MoTa [P4/nmm, No. 129] was studied in DFT (PBEsol), where its volume equals 16 Å³ per atom. Within r²SCAN+D4, brucite MgH2O2 [P-3m1] (at 3 GPa) is found to have a volume of 7 Å³ per atom. Experimentally, MgH2O2 (P-3m1) at ambient pressure has a volume of 8.15 Å³/atom (diffraction). RhBe4Ge [F-43m] was studied in DFT (r2SCAN), where its volume equals 10 Å³ per atom. Within DFT (PBE), B1 ScN is found to have a volume of 12 Å³ per atom. Measurements on it find a volume of 10.94 Å³/atom (diffraction). β-TeI [C2/m, No. 12] was studied in optB86b-vdW, where its volume equals 38 Å³ per atom. In the lab, it shows a volume of 37.97 Å³/atom (diffraction). Within HSEsol, rhombohedral CsGeCl3 is found to have a volume of 31 Å³ per atom. Within PBE+D3(BJ), InGaPSb [R3m] is found to have a volume of 28 Å³ per atom. Within r²SCAN+U, CoBiSr2O6 [P-1, No. 2] is found to have a volume of 13 Å³ per atom. Within MACE-MPA-0 (machine-learned potential), Nb2Ti [P-3m1, No. 164] is found to have a volume of 18 Å³ per atom. TiMn3O2N2 [Pmn21, No. 31] was studied in r²SCAN+rVV10, where its volume equals 12 Å³ per atom. zinc-blende BeS [F-43m, No. 216] was studied in PET-OMat-S (machine-learned potential), where its volume equals 14 Å³ per atom. Within DFT (r2SCAN), Bi2Pb2Sr [P-3m1, No. 164] is found to have a volume of 38 Å³ per atom. Within r²SCANh, Bi2PtK2 [Cmcm, No. 63] is found to have a volume of 34 Å³ per atom. Within DFT (r2SCAN), PtAcSb [F-43m, No. 216] is found to have a volume of 29 Å³ per atom. Within r²SCAN+rVV10, GaSiS [R-3m, No. 166] is found to have a volume of 21 Å³ per atom. SrNaP [P4/nmm, No. 129] was studied in r²SCAN+rVV10, where its volume equals 25 Å³ per atom. Within r²SCAN+rVV10, CaRu3As2 [P6/mmm] is found to have a volume of 17 Å³ per atom. Within hybrid DFT (HSE06), KHB2O4 [P1, No. 1] is found to have a volume of 13 Å³ per atom. U2Mn3FeGe4 [C2] was studied in DFT (r2SCAN), where its volume equals 18 Å³ per atom. Within r²SCAN+rVV10, BeLi2F4 [R-3, No. 148] is found to have a volume of 11 Å³ per atom. Measurements on it find a volume of 10.82 Å³/atom (diffraction). In2NP [P3m1, No. 156] was studied in DFT (PBEsol), where its volume equals 20 Å³ per atom. SnAc2Se3 [P-4m2, No. 115] was studied in hybrid DFT (HSE06), where its volume equals 29 Å³ per atom. Within DFT (r2SCAN), Ir3Rh3La2B4 [P6/mmm, No. 191] is found to have a volume of 14 Å³ per atom. AgCuSn2 [P-3m1] was studied in DFT (PBE), where its volume equals 22 Å³ per atom.